DFT results

Formula; Symmetry; Case; Method; Remark; Result; measured
tetragonal CuHg2AlS4 (copper mercury aluminum sulfide); I-4, #82; -; rev-vdW-DF2; doubtful: the result may have an error that comes from the set-up or the analysis; lowest optical phonon at the zone centre (negative if imaginary) 17.30 cm⁻¹; -
tetragonal ZnAu2O4 (zinc gold oxide); I41/amd, #141; temp. 300 K; r²SCAN; -; "median speed (heat carriers along the worst direction) 1.1 km/s; median lifetime (heat carriers along the worst direction) 25 ps"; -
orthorhombic zinc metatitanate (010); Cmc21, #36; 20.5 Å slab; r²SCAN+rVV10; -; surface energy 0.8 J/m2; -
orthorhombic intermetallic Ba3Au2Al2; Immm, #71; -; r²SCAN; -; "interband ε2 (3 eV) 5.1; interband ε2 (5 eV) 5.3"; -
hexagonal SnZnSe2 (tin zinc selenide); P63mc, #186; neutral vacancy on the Se sublattice (next to 3 Sn), 32-atom supercell, referenced to the pure elements; r²SCAN+D3(BJ); -; defect formation energy 1.8 eV; -
VFe2Rh; P4/mmm; -; r²SCAN; -; energy of formation -0.2 eV/atom; -
tetragonal zircon BiVO4; I41/amd; -; HSE06, corrected for spin-orbit coupling; -; computed least direct gap 3.58 eV; -
GdAl; Pbcm; -; r²SCAN; -; "resistivity times mean free path along worst axis 52.1 ×10⁻¹⁶ Ω m²; spin polarisation of current -12 %"; -
bixbyite indium sesquioxide; -; F–vacancy complex (F_O–V_In); HSE; -; binding energy (positive if they attract) (F_O(+1) + v_In(-3) → F_O–v_In(-2)) 1.68 eV; -
orthorhombic Ti3B4 (titanium boride); Immm, #71; -; r²SCAN; -; "plasma energy (a) 5.2 eV; plasma energy (b) 3.5 eV; plasma energy (c) 3.2 eV"; -
monoclinic NaCrP2Se6; C2, #5; -; r²SCAN+rVV10; -; mean electron mass 1.80 m_e; -
cubic Ba3SrZn2Ir2O12; Pn-3m, #224; -; r²SCAN; -; bulk modulus 143 GPa; -
tetragonal intermetallic Ta2Ru3Ga; P4/mmm, #123; -; r²SCAN; -; "electrons per atom (filled shells, Ga 4p) 2.2; band centre from the Fermi level (filled shells, Ga 4p) -4.46 eV"; -
Ti2MoS5Se; P3m1; -; GFN1-xTB (tight binding); "doubtful: it relaxed to a cell whose proportions differ from the given one's by over 8%; without LO-TO splitting"; top optical phonon 335 cm-1; -
tetragonal intermetallic CaPt2Ga2; I4/mmm, #139; -; r²SCAN; -; "field gradient Vzz (Ca) -1.50 ×10²¹ V/m²; field gradient's asymmetry (Ca) 0.00; quadrupole coupling size (Ca) 1.48 MHz; highest NQR line (Ca) 0.318 MHz; field gradient Vzz (Ga) -1.64 ×10²¹ V/m²; field gradient's asymmetry (Ga) 0.00"; -
A15 Nb3Sn; Pm-3n; -; GGA-PBE; -; "longitudinal speed of sound 4.82 km/s; transverse speed of sound 1.85 km/s; Debye temperature 235 K"; Debye temperature 233.7 K (A15, partly tetragonal below about 40 K, 0 K, calorimetric, relaxation calorimetry)
zinc telluride; -; migration of the Ag interstitial, q = +1; r²SCAN; this method missed its lab check; migration barrier (in all three dimensions) 0.25 eV; -
Sr2CoRu3Si4; P-4m2; -; r²SCAN; -; energy of formation -0.7 eV/atom; -
orthorhombic intermetallic Mg5In (100); Amm2, #38; 4.8 Å slab; r²SCAN; -; computed band gap 0.0 eV; -
triclinic C6H8IN3O2; P-1, #2; -; r²SCAN+rVV10; -; "electrons per atom (filled shells, N 2p) 2.9; band centre from the valence band top (filled shells, N 2p) -5.26 eV; electrons per atom (filled shells, I 5p) 5.0; band centre from the valence band top (filled shells, I 5p) -0.95 eV"; -
Cu2CdGeTe2S2; C2; -; r²SCAN+SOC; The undoped crystal's own electrons and holes change the coefficient by 10 μV/K or more up to 10¹⁸ per cm³ at 600 K and up to 10¹⁹ at 900 K, and the second set's often at heavier doping and lower temperature too. Those values, of which some even have their sign reversed, hang on the gap, and on giving electrons and holes the same relaxation time. r2SCAN usually makes a gap too narrow. HSE06 gives these bands a gap of 0.97 eV; "undoped Seebeck coefficient with scattering by density of states (300 K) -617 μV/K; undoped Seebeck coefficient with scattering by density of states (600 K) -305 μV/K; undoped Seebeck coefficient with scattering by density of states (900 K) -200 μV/K"; -
orthorhombic AgSnTlS3 (silver tin thallium sulfide); Cmcm, #63; -1.6% (001) biaxial strain; r²SCAN; -; "longest distance from Sn to its first shell of neighbours 3.004 Å; strain normal to the (001) plane 0.911 %"; -
orthorhombic La2CuTiS5 (lanthanum copper titanium sulfide); Cmc21, #36; temp. 300 K; r²SCAN; -; "lattice thermal conductivity within one 100 nm grain (a) 2.9 W/(m K); lattice thermal conductivity within one 100 nm grain (b) 1.3 W/(m K); lattice thermal conductivity within one 100 nm grain (c) 1.5 W/(m K)"; -
orthorhombic BiTiS3 (bismuth titanium sulfide); Pnma, #62; -; r²SCAN+rVV10; -; "elastic constant (C44) 24.4 GPa; elastic constant (C55) 22.7 GPa; elastic constant (C66) 44.1 GPa"; -
tetragonal Ti10RhSb5 (titanium rhodium antimonide); I422, #97; -; r²SCAN; -; "permittivity at 633 nm (ε1) -0.21; permittivity at 633 nm (ε2) 14"; -
C3H9Br3P2; P21/c; -; r²SCAN+rVV10; -; bulk modulus 12 GPa; -
W3.75Cr1.25Si3; I4/mcm, #140; chemically disordered alloy; r²SCAN; -; "mixing energy 1.1 meV/atom; interaction parameter 0.009 eV per shared site; density 12.54 g/cm³; volume above Vegard's law 1.1 %"; -
CsGaS2-mC16; C2/c; holes; HSE06+SOC; -; "Seebeck coefficient at 900 K (doping 1e+18 per cm³) 822 μV/K; Seebeck coefficient at 900 K (doping 1e+19 per cm³) 623 μV/K; Seebeck coefficient at 900 K (doping 1e+20 per cm³) 425 μV/K; Seebeck coefficient at 900 K (doping 1e+21 per cm³) 231 μV/K"; -
Ca2CuZn6; P-3m1; -; r²SCAN; -; "interband ε2 (0.5 eV) 121; interband ε2 (0.75 eV) 74; interband ε2 (1 eV) 49; interband ε2 (1.25 eV) 40; interband ε2 (1.5 eV) 28; interband ε2 (2 eV) 12"; -
YZrCu; Cmcm; -; r²SCAN; -; "unscreened plasma energy of free electrons 3.12 eV; least unscreened plasma energy over polarisations 2.84 eV; lowest plasmon 13.66 eV; plasmonic quality −ε1/ε2 at 633 nm 0.31; sunlight absorbed by an opaque piece 38 %; daylight through a 10 nm film 25 %"; -
orthorhombic intermetallic CuAuZn3; Cmcm, #63; -; r²SCAN; -; "unscreened plasma energy of free electrons 8.21 eV; least unscreened plasma energy over polarisations 8.05 eV; lowest plasmon 11.59 eV; plasmonic quality −ε1/ε2 at 633 nm 1.1; sunlight absorbed by an opaque piece 20 %; daylight through a 10 nm film 24 %"; -
monoclinic MgFeTe3 (magnesium iron telluride); P21, #4; NM calculation; r²SCAN+rVV10; -; computed least direct gap 0.94 eV; -